Experiment gives unstrained Ni2Mo3O8 (polar hexagonal A2Mo3O8 (kamiokite type), P63mc) a band gap of 1.7 eV (single crystal, optical transmittance).
Task: estimate the PBEsol result for Ni2Mo3O8 (P63mc) (+2% uniaxial strain along [0001], other dimensions held) (remark: doubtful: a label or description may not fit the structure that was computed).
Answer: calculated energy band gap 0.00 eV

Task: estimate the HSE06 result for orthorhombic BiTa<sub>2</sub>O<sub>6</sub>F (Imma).
Answer: calculated energy band gap 3.78 eV

Task: estimate the HSE06 result for monoclinic PtSnO<sub>4</sub> (P2/m).
Answer: calculated energy band gap 1.54 eV

Q: What does HSE06 give for monoclinic Rb<sub>2</sub>LaYS<sub>4</sub> (P2/m)?
A: The calculated energy band gap is 3.31 eV.

Q: What does r2SCAN+rVV10 give for AgTe2Se4 (P-1)?
A: The calculated energy band gap is 0.00 eV.

Task: estimate the PBEsol+DMFT result for tetragonal Fe<sub>3</sub>CoSn<sub>8</sub> (P422) (remark: not the ground state).
Answer: calculated energy band gap 0.00 eV

Task: estimate the r2SCAN+rVV10 result for monoclinic La<sub>6</sub>Ge<sub>3</sub>I<sub>5</sub> (C2/m).
Answer: calculated energy band gap 0.00 eV

Task: estimate the r2SCAN result for hexagonal Ba<sub>3</sub>YRu<sub>2</sub>O<sub>9</sub> (P6<sub>3</sub>/mmc).
Answer: calculated energy band gap 0.70 eV

Q: What does TPSS give for Zn7HgSe7Te (P3m1) (-1% uniaxial strain along [0001])?
A: The calculated energy band gap is 0.42 eV.

Task: estimate the HSE06 result for rhombohedral In<sub>7</sub>P<sub>2</sub>AsSb<sub>4</sub> (R3m).
Answer: calculated energy band gap 0.00 eV

Q: What does HSE06 give for CsPuSn2Br8 (P-1)?
A: The calculated energy band gap is 2.96 eV.

Q: What does HSE06 give for monoclinic Mg<sub>2</sub>HfZrN<sub>4</sub> (P2/m)?
A: The calculated energy band gap is 2.12 eV.